Computed values

[r2SCAN+U] Sr2YWO6 in C2/m: Y 4d orbital occupancy per atom = 1.3, yttrium 4d band centre (filled states only, valence band top at zero) = -4.61 eV, W 5d orbital occupancy per atom = 3.2, tungsten 5d band centre (filled states only, valence band top at zero) = -5.30 eV, O 2p orbital occupancy per atom = 5.1, oxygen 2p band centre (filled states only, valence band top at zero) = -4.09 eV
[PET-OMat-S (machine-learned potential)] RuSn2 in I4/mcm, tetragonal: atomic volume = 20.1 Å^3/atom; vs measured: volume = 19.37 Å³/atom (diffraction)